DFT results

[HSE06 hybrid DFT] Cm2TeS2 (space group P-3m1, #164): calculated direct band gap = 2.45 eV, bandgap calculated with spin–orbit coupling (SOC) = 2.21 eV
[vdW-DF2] δ-AlO(OH) (space group Pmn21, #31): isotropic modulus of rigidity = 100 GPa, Young's modulus (isotropic average) = 232 GPa, ν_iso = 0.154, c11 = 384 GPa, c12 = 68.7 GPa, c13 = 105 GPa [measured: shear modulus 145.2 GPa (single crystal, Brillouin scattering)]
[r2SCAN meta-GGA] As2 Ba1 Mg2 O8 (space group R-3, #148): u_rms,∥c(O, 298 K) = 0.099 angstrom, 298 K rms displacement ⟨u_⊥c²⟩^(1/2) of oxygen atoms = 0.086 angstrom
[r2SCAN+rVV10 shifted to the HSE06 gap] Cs2NaYSb2 (space group Ibam): calculated absorption onset energy minus bandgap = 0.39 eV, direct absorption edge (α = 10 μm⁻¹) = 2.26 eV, direct contribution to the absorption coefficient at 589 nm = 0.39 per μm, ideal solar cell efficiency for a 0.5 μm thick absorber with direct absorption only = 18.4 %
[GW (G0W0 from r2SCAN)] C1 Si1 (space group Imm2, #44): calculated bandgap energy = 1.29 eV [measured: C1 Si1 (4H, P63mc): band gap 3.2 eV (scanning tunnelling spectroscopy)]
[HSE06 hybrid DFT] As1 Bi1 Se1 Zn1 (space group R3m, #160): minimum optical phonon frequency ω_min at the Γ point (imaginary modes negative) = 29.81 1/cm
[r2SCAN meta-GGA] Hf1 Ni4 Sc3 (space group I4/mmm, #139): ħω_p (intraband, unscreened) = 5.79 eV, minimum unscreened plasma energy over polarizations = 5.42 eV, lowest plasmon energy = 13.59 eV, solar absorptance of an opaque sample = 42 %, daylight transmission at 10 nm thickness = 44 %, width of the energy range where the principal components of Re ε differ in sign = 0.00 eV
[r2SCAN meta-GGA] W7Ge (space group Im-3m) (remark: the magnetic order is undecided): largest atom-resolved magnetic moment = 0.13 μB, magnetisation μ0M = 0.06 T, absolute DOS spin polarization at EF = 1 %, energy advantage of parallel spin alignment over the best alternative arrangement = 2 meV per magnetic atom
[r2SCAN+U] CuPdP2O7 (space group C2/c): O 2p orbital occupancy per atom = 5.0, O 2p-band center vs. VBM (occupied states) = -4.35 eV
[r2SCAN+rVV10] Br4 O1 Re1 (space group I4/m, #87): ε1 at 633 nm = 2.7, imaginary part of the dielectric constant at a wavelength of 633 nm = 15
[r2SCAN meta-GGA] HfZrO4 (space group Pc), vacancy of Hf next to a vacancy of O, an ordered alloy (remark: the host may rearrange around v_Hf–v_O(+1); the host may rearrange around v_Hf(-1); v_Hf can rearrange into a lower defect): pair binding energy (energy released on pairing) for V_Hf^{-} + V_O^{2+} ⇌ (V_Hf–V_O)^{+} = 1.62 eV
[r2SCAN meta-GGA] Co4 Mg1 Ti1 (space group F-43m, #216): zz component of the Mg electric-field-gradient tensor in its principal axis system = 0.00 ×10²¹ V/m², zz component of the Ti electric-field-gradient tensor in its principal axis system = 0.00 ×10²¹ V/m², zz component of the Co electric-field-gradient tensor in its principal axis system = -4.55 ×10²¹ V/m², asymmetry parameter of the electric field gradient at Co = 0.00, Co NQCC (absolute value) = 46.3 MHz, max. NQR freq. (Co) = 9.91 MHz
[r2SCAN, by a search for non-collinear orders] Bi1 Mn2 O5 (space group Pbam, #55): net moment μ_net with unconstrained spin directions = 0.00 μB per formula unit
[r2SCAN-L] Ga1 Mg2 Si1 (space group Amm2, #38): calculated bandgap energy = 0.00 eV
[r2SCAN meta-GGA] Cd1 Hg1 Mg1 S3 (space group P-4m2, #115): mass per unit volume = 4.869 g/cm3, average nearest-neighbour interatomic distance = 2.502 angstrom, a = 4.131 angstrom, lattice parameter c = 17.33 angstrom, mean distance between the sulfur site and the 4 closest atoms = 2.521 angstrom
[r2SCAN+rVV10] Rb3Tl2AgBr6 (space group C2/m): Ag 4d-band center vs. VBM (occupied states) = -1.51 eV, Br 4p orbital occupancy per atom = 5.6, Br 4p-band center vs. VBM (occupied states) = -1.45 eV
[r2SCAN+U] Cs2 La1 O12 Pu3 (space group C2/m, #12): E_f = -2.70 eV atom⁻¹
[r2SCAN meta-GGA] Ca1 Mg1 O1 Y2 (space group P4/mmm, #123): Y 4d orbital occupancy per atom = 2.2, barycentre of the filled part of the Y 4d band referenced to the Fermi energy = -1.33 eV, O 2p orbital occupancy per atom = 5.0, barycentre of the filled part of the O 2p band referenced to the Fermi energy = -5.75 eV
[r2SCAN meta-GGA] Au1 Pd1 Sn1 Zr1 (space group F-43m, #216): minimum optical phonon frequency ω_min at the Γ point (imaginary modes negative) = 79.78 1/cm
[a learned potential, quasi-harmonic to first order, on a structure that the potential relaxed and DFT didn't] spinel Ni2GeO4: coefficient of linear thermal expansion parallel to c at 300 K (machine learning force field) = 5.6 ×10⁻⁶ K⁻¹
[BEEF-vdW] SrMg2Zn2 (space group C2/m): E_f = -0.14 eV atom⁻¹
[r2SCAN meta-GGA] K1 Li6 O6 Rh1 (space group R-3m, #166): Curie point = 142 K, MFA critical temperature Tc = 196 K, paramagnetic Curie temperature θp = 196 K, energy width of the spin-wave spectrum = 99 meV
[r2SCAN+U+rVV10] Cl6 Cs2 Fe1 K1 (space group Fm-3m, #225): n-type DOS effective mass = 23 m0, conduction band effective density of states Nc at 300 K = 2.8e+21 per cm³, energy separation to the next conduction band of the same spin = 0.00 eV, hole effective mass mh* = 4.6 m0, mh* (DOS) = 12 m0, 300 K effective density of valence-band states NV = 1e+21 per cm³
[r2SCAN meta-GGA] Co1 Ta1 Zr1 (space group Fddd, #70): bandgap calculated with spin–orbit coupling (SOC) = 0.00 eV